Formula	Space group	System	Functional	Bulk elastic modulus [GPa]	expt.
MgAuCuGa	F-43m	-	HSE12s	94	-
La2Ni4GaAs3	P-4m2	-	r²SCAN	123	-
SrPtIn2	Cmcm	-	r²SCAN	60	-
Cr4SiSe8	F-43m	-	r²SCAN	56	-
BiSbTe2	P3m1	-	r²SCAN+rVV10	29	-
MnCu5Zn6	Immm	-	r²SCAN	124	-
NdPtSn	P-62m	-	r²SCAN	110	-
C18H20CuN6O8	P-1	-	r²SCAN+rVV10	27	-
coesite (silica)	-	-	r²SCAN	105	bulk modulus = 103 GPa (coesite-I (monoclinic), single crystal, single-crystal XRD in diamond anvil cell)
HoZn2	Imma	-	r²SCAN	76	-
Sr4SeS3	C2/m	-	r²SCAN+rVV10	52	-
Y3Ni4B4C3	I4/mmm	-	r²SCAN	179	-
BaCrRuH7	P42/mmc	-	r²SCAN	50	-
Co2PtNiSi2	P-4m2	-	PET-OMat-S (machine-learned potential)	186	-
KCuH3	I4/mmm	keeping the KAuH3 lattice	vdW-DF2	9	-
TaPtAl	F-43m	-	PET-OMat-S (machine-learned potential)	165	-
LaTiN2	Pmmn	-	r²SCAN	170	-
CsCu3TiSe4	P21/m	-	r²SCAN+rVV10	29	-
CuAu-ordered copper indium sulfide	-	-	PBEsol	76	CuInS2 (I-42d): bulk modulus = 75 GPa
Zr2SiC	P63/mmc	-	MACE-MPA-0 (machine-learned potential)	142	-
Hf2Zn3Ga	Fmmm	-	r²SCAN	126	-
YCo4Au3O12	Im-3	-	r²SCAN+U	238	-
Y3WO7	C2221	-	r²SCAN+U	163	-
C12H12Cl4N2Ni	P-1	-	rVV10	21	-
SrTa2O6	P-31m	-	r²SCAN	105	-
Zr2Ni2Ag	P4/mbm	-	r²SCAN	143	-
NaN3	I4/mcm	-	PET-MAD-S 1.6 (machine-learned potential)	32	NaN3 (C2/m): bulk modulus = 17.56 GPa (equation of state)
Fe2(PO4)3	R-3c	-	r²SCAN+U	86	-
CaSn2O3	Pnma	-	r²SCAN+rVV10	32	-
ScIrAl5	P4/mmm	-	r²SCAN	114	-
Ba8PdPt3	R-3m	-	r²SCAN+rVV10	15	-
TaNbGe2Si2	Amm2	-	PET-MAD-S 1.6 (machine-learned potential)	148	-